Simulation summary

trigonal Ca1 Cd2 P2 (space group #164) by hybrid DFT (HSE06) => calculated band gap E$_g$ 1.6 eV [measured: band gap = 1.58 eV (powder, photoluminescence)]